DFT results

ScYGaN3 (P3m1)
functional: PET-MAD-S 1.6 (machine-learned potential)
minimum optical phonon frequency ω_min at the Γ point (imaginary modes negative): 90.24 cm^-1

Na₂HgO₂ (I4/mmm, no. 139)
functional: PBEsol
length of lattice vector a: 3.407 Å
length of lattice vector c: 13.30 Å
D_calc: 5.992 g/cc
mean nearest-neighbour distance: 2.119 Å
expt.: a = 3.413, c = 13.3 Å (diffraction)

LiMo3C2O2 (P63/mmc)
functional: r2SCAN
net magnetic moment μ: 0.0 μB/atom

LiIrGa (P6₃/mmc, no. 194)
functional: r2SCAN, from the optical spectrum
plasma frequency of the Drude term: 6.24 eV

SbB₅As₄O₂₀ (I-4, no. 82)
functional: an optimally tuned hybrid with spin-orbit coupling
calculated E_g: 7.4 eV

BaSrTl6 (P-6m2)
functional: r2SCAN
volume: 32 Å^3/atom

HfMnAs₂ (P-3m1, no. 164)
functional: r2SCAN
remark: the magnetic order is undecided
net magnetic moment μ: 1.1 μB/atom

TaMoN₂ (P-6m2, no. 187)
functional: r2SCAN
calculated E_g: 0.0 eV

MgZn₃O₄ (P3m1, no. 156)
functional: HSE06
volume: 12 Å^3/atom

Ti₃Sn₂C₂ (P-3m1, no. 164)
functional: r2SCAN
D_calc: 6.39 g/cc
formation energy ΔE_cp relative to the most competing phases: 62 meV per atom
cohesive energy of the solid: 5.82 eV per atom
Fermi-level density of states: 0.20 per eV per atom

K₂Na₄S₃ (I4/mmm, no. 139)
functional: r2SCAN
net magnetic moment μ: 0.0 μB/atom

CrAlSi₂ (P4₂/mnm, no. 136)
functional: r2SCAN
K_0: 130 GPa